Calculations on FrTlS4 in P1 with r2SCAN+rVV10 yield a computed band gap Eg of 1.6 eV. Calculations on Y2Fe3 in Cmce with hybrid DFT (HSE06) yield a computed band gap Eg of 0.0 eV. With WC, we obtain for cubic BAs in F-43m (-1% biaxial strain in the (110) plane) a computed band gap Eg of 1.0 eV. In experiments on unstrained BAs (cubic (zinc blende), F-43m), the band gap is 1.82 eV (single crystal, 300 K, UV-visible absorption). With hybrid DFT (HSE06), we obtain for BaCeSb2 in R-3m a computed band gap Eg of 0.6 eV. With DFT (LDA), we obtain for AlIr2SiSr2 in P4mm (-1.5% equibiaxial strain in (001)) a computed band gap Eg of 0.0 eV. Calculations on MgO3Si post-perovskite in Cmcm (at p = 1.5 GPa) with LC-ωPBE yield a computed band gap Eg of 13.3 eV. As measured, MgO3Si (enstatite, Pbca) at ambient pressure has a band gap of 8.8 eV (300 K, normal-incidence specular reflectance). Calculations on AuCoSn in I4/mmm with AM05 yield a computed band gap Eg of 0.0 eV. With optB86b-vdW, we obtain for B3Cr5 in I4/mcm (+0.75% equibiaxial strain in (001)) a computed band gap Eg of 0.0 eV. Experiment gives unstrained B3Cr5 (I4/mcm) a band gap of 0 eV (metallic, no gap). Calculations on Ce2GaLiS5 in Cmc2_1 with hybrid DFT (HSE06) yield a computed band gap Eg of 2.0 eV. Calculations on C17H22O5S in P1 (at p = 6 GPa) with MGGAC yield a computed band gap Eg of 3.6 eV. With DFT (r2SCAN), we obtain for P2SY3 in P-3m1 a computed band gap Eg of 0.0 eV. With PBEsol0, we obtain for Cd2S3Te3Zn4 in P3m1 a computed band gap Eg of 1.4 eV. Calculations on Ba2CaCu2CdO6 in P4/mmm with hybrid DFT (HSE06) yield a computed band gap Eg of 1.4 eV. With hybrid DFT (HSE06), we obtain for As2Ba2Ca in P2_1/c a computed band gap Eg of 2.1 eV. Calculations on Br4Cu2KLi in I222 (-1% axial strain in the [010] direction) with HISS yield a computed band gap Eg of 4.0 eV. With hybrid DFT (HSE06), we obtain for C4H6CuN3 in I-42d a computed band gap Eg of 3.7 eV.